{"compound": "HP1-S2Si", "space_group": "No. 14", "method": "r²SCAN+D3(BJ)", "volume [Å³/atom]": 23, "observed": "S2Si (I-42d): volume = 21.34 Å³/atom (diffraction)"}
{"compound": "monoclinic Ni3Rh2Ti4", "space_group": "No. 12", "method": "r2SCAN", "volume [Å³/atom]": 14}
{"compound": "trigonal In3Pd2", "space_group": "No. 164", "system": "under biaxial strain of -2.4% in the (0001) plane", "method": "SCAN", "volume [Å³/atom]": 19}
{"compound": "orthorhombic ordered In0.5Al0.5O", "space_group": "No. 33", "method": "HSE06", "volume [Å³/atom]": 15}
{"compound": "cubic Bi2Pd", "space_group": "No. 225", "method": "r²SCAN+rVV10", "volume [Å³/atom]": 26, "observed": "Bi2Pd (I4/mmm): volume = 24.46 Å³/atom (diffraction)"}
{"compound": "Al2PSb", "space_group": "Pmc21", "method": "TM", "volume [Å³/atom]": 24}
{"compound": "monoclinic C4H5GdN2O7S", "space_group": "No. 14", "method": "r²SCAN+rVV10", "volume [Å³/atom]": 10, "observed": "volume = 10.60 Å³/atom (293 K, diffraction)"}
{"compound": "tetragonal Ag4FH3", "space_group": "No. 139", "method": "HSE06", "volume [Å³/atom]": 13}
{"compound": "cubic As4U3", "space_group": "No. 220", "method": "PET-OMat-S (machine-learned potential)", "volume [Å³/atom]": 22}
{"compound": "monoclinic BiSb2Se5", "space_group": "No. 12", "method": "r²SCAN+rVV10", "volume [Å³/atom]": 28}
{"compound": "AuBeAs", "space_group": "P63mc", "method": "PBEsol", "volume [Å³/atom]": 17}
{"compound": "tetragonal Ag9InMg2", "space_group": "No. 123", "method": "r2SCAN", "volume [Å³/atom]": 18}